Task: estimate the DFT (r2SCAN) result for a neutral vacant B site (site 1 of 3) in VW$_{3}$Cr$_{2}$B$_{4}$ (C2, monoclinic) (30 atoms per supercell).
Answer: N(E) within ~0.4 eV of E$_{F}$ 0.474 states/eV per atom

Task: estimate the GFN1-xTB (tight binding) result for VW$_{3}$S$_{4}$Se$_{4}$ (Imm2, orthorhombic).
Answer: N(E) within ~0.4 eV of E$_{F}$ 0.422 states/eV per atom

Q: What does hybrid DFT (HSE06) give for SrFeCr$_{2}$O$_{8}$ (P-3, trigonal)?
A: The N(E) within ~0.4 eV of E$_{F}$ is 0.190 states/eV per atom, the spin polarisation of the electronic states near the Fermi level is -100 % and the maximum local spin moment is 4.003 Bohr magnetons.

Q: What does HSE03 give for Au$_{2}$NiGa (I4/mmm, tetragonal)?
A: The N(E) within ~0.4 eV of E$_{F}$ is 0.358 states/eV per atom.

Task: estimate the BEEF-vdW result for Ta$_{2}$Ni$_{2}$GeSi (Pmc2$_{1}$, orthorhombic).
Answer: N(E) within ~0.4 eV of E$_{F}$ 0.559 states/eV per atom

Q: What does hybrid DFT (HSE06) give for Zr3CoSi2 (Pnma)?
A: The N(E) within ~0.4 eV of E$_{F}$ is 0.469 states/eV per atom.

Task: estimate the DFT (PBEsol) result for a neutral Pt antisite on the Cu site in Mg$_{4}$PtCu (I422, tetragonal) (48 atoms per supercell).
Answer: N(E) within ~0.4 eV of E$_{F}$ 0.384 states/eV per atom

Task: estimate the DFT (r2SCAN) result for Ba$_{6}$Sr$_{5}$CaMg$_{4}$ (C2/m, monoclinic) ((010) in-plane biaxial strain of +2%).
Answer: N(E) within ~0.4 eV of E$_{F}$ 1.207 states/eV per atom and mean in-plane stress σ$_{∥}$ (positive = tensile) 0.338 GPa

Task: estimate the r2SCAN+SOC result for In substituting for Au (12-fold site) in Au$_{5}$SiSb (P4/mmm, tetragonal) (1-in-20 replacement).
Answer: N(E) within ~0.4 eV of E$_{F}$ 0.270 states/eV per atom

Q: What does DFT (r2SCAN) give for Ca$_{2}$AlF$_{8}$ (C2/m, monoclinic)?
A: The N(E) within ~0.4 eV of E$_{F}$ is 1.053 states/eV per atom.

Task: estimate the DFT (r2SCAN) result for MnFe$_{3}$ (Pm-3m, cubic) (remark: doubtful).
Answer: N(E) within ~0.4 eV of E$_{F}$ 1.521 states/eV per atom, Hill shear modulus 165.6 GPa, polycrystalline Young's modulus (Hill) 422.8 GPa, highest phonon frequency at q = 0 for the cell used in the calculation 200.9 cm^-1, mixing energy relative to Fe and Mn in the Fm-3m structure -29.03 meV atom⁻¹ and Poisson's ratio (Voigt–Reuss–Hill average) 0.277

Task: estimate the DFT (PBEsol) result for Au$_{2}$Ag$_{8}$InSb (C2/m, monoclinic) (remark: doubtful).
Answer: N(E) within ~0.4 eV of E$_{F}$ 0.249 states/eV per atom

Task: estimate the BEEF-vdW result for Sr$_{2}$Zn$_{4}$GeSi$_{3}$ (P-4m2, tetragonal).
Answer: N(E) within ~0.4 eV of E$_{F}$ 0.199 states/eV per atom

Task: estimate the TM result for Ti substituting for Co in Co3Si (P63/mmc) (1 in 18).
Answer: N(E) within ~0.4 eV of E$_{F}$ 1.093 states/eV per atom

Task: estimate the HSE12s result for Sn substituting for Bi in Nb$_{5}$Bi (C2/m, monoclinic) (1-in-4 replacement).
Answer: N(E) within ~0.4 eV of E$_{F}$ 0.620 states/eV per atom

Task: estimate the HSE06+D3(BJ) result for NbW3S3Se5 (P3m1) (-1% biaxial strain in the (0001) plane).
Answer: N(E) within ~0.4 eV of E$_{F}$ 0.210 states/eV per atom

Task: estimate the HSE03 result for Hf2MnO3 (P-62c).
Answer: N(E) within ~0.4 eV of E$_{F}$ 0.198 states/eV per atom, maximum local spin moment 4.158 Bohr magnetons and ΔE$_{mix}$ vs. P-62m HfO and P-62m MnO 17.93 meV atom⁻¹

Task: estimate the r2SCAN+SOC result for Bi2Pd (Fm-3m).
Answer: N(E) within ~0.4 eV of E$_{F}$ 0.391 states/eV per atom

Task: estimate the DFT (r2SCAN) result for Sb$_{3}$Al$_{3}$N$_{2}$As$_{4}$ (P3m1, trigonal).
Answer: N(E) within ~0.4 eV of E$_{F}$ 0.327 states/eV per atom

Q: What does DFT (PBEsol) give for Ca substituting for Zr in WC-type zirconium monotelluride (with 25% calcium)?
A: The N(E) within ~0.4 eV of E$_{F}$ is 0.696 states/eV per atom.

Task: estimate the r2SCAN+D3(BJ) result for P substituting for O (next to 4 Lu) in pyrochlore iridate Lu$_{2}$Ir$_{2}$O$_{7}$ (1-in-28 replacement).
Answer: N(E) within ~0.4 eV of E$_{F}$ 0.411 states/eV per atom

Q: What does DFT (r2SCAN) give for SiCoGe (Pnma, orthorhombic) (uniaxial strain ∥ [010]: +2%)?
A: The N(E) within ~0.4 eV of E$_{F}$ is 0.583 states/eV per atom, the strain energy is 3.210 meV atom⁻¹ and the uniaxial tensile stress (negative in compression) is 3.632 GPa.

Task: estimate the N12-SX result for Mo substituting for Al in Pt$_{3}$Al (Pm-3m, cubic) (1-in-8 replacement).
Answer: N(E) within ~0.4 eV of E$_{F}$ 0.367 states/eV per atom

Q: What does DFT (LDA) give for Ca$_{2}$FeO$_{3}$Cl (P4/nmm, tetragonal) ((001) in-plane biaxial strain of +2%)?
A: The N(E) within ~0.4 eV of E$_{F}$ is 0.310 states/eV per atom, the spin polarisation of the electronic states near the Fermi level is -72.47 % and the maximum local spin moment is 3.822 Bohr magnetons.
When Ca2FeO3Cl (P4/nmm) is measured, the ordered moment is 3.89 μB (for Fe, at 4 K, by neutron diffraction, on a powder).

Q: What does vdW-DF2 give for NbSi4C5 (I-4m2)?
A: The N(E) within ~0.4 eV of E$_{F}$ is 0.310 states/eV per atom.

Q: What does DFT (PBEsol) give for Hf substituting for Nb (5-fold site) in γ-Nb$_{4}$N$_{3}$ (I4/mmm, tetragonal) (1-in-20 replacement)?
A: The N(E) within ~0.4 eV of E$_{F}$ is 0.404 states/eV per atom.

Task: estimate the DFT (r2SCAN) result for Hf substituting for U in UCu$_{2}$Ge$_{2}$ (I4/mmm, tetragonal) (1-in-5 replacement).
Answer: N(E) within ~0.4 eV of E$_{F}$ 0.464 states/eV per atom, spin polarisation of the electronic states near the Fermi level 51.42 %, total spin moment per cell 11.24 Bohr magnetons and maximum local spin moment 2.516 Bohr magnetons

Q: What does rev-vdW-DF2 give for Sb substituting for vanadium in VMoN$_{2}$ (P-6m2, hexagonal) (1-in-9 replacement)?
A: The N(E) within ~0.4 eV of E$_{F}$ is 0.479 states/eV per atom.

Q: What does rMS-RPBEl give for Sc$_{3}$Sn (Pm-3m, cubic)?
A: The N(E) within ~0.4 eV of E$_{F}$ is 1.574 states/eV per atom.

Q: What does DFT (r2SCAN) give for Ga substituting for Zn (site 3 of 3) in Zn$_{12}$In (I4/mmm, tetragonal) (with 4.17% gallium)?
A: The N(E) within ~0.4 eV of E$_{F}$ is 0.286 states/eV per atom.

Task: estimate the DFT (LDA) result for Mg$_{4}$Sc$_{4}$ZnCu (Cmmm, orthorhombic).
Answer: N(E) within ~0.4 eV of E$_{F}$ 0.978 states/eV per atom

Task: estimate the rVV10 result for NbWS$_{3}$Te (Pmm2, orthorhombic).
Answer: N(E) within ~0.4 eV of E$_{F}$ 0.489 states/eV per atom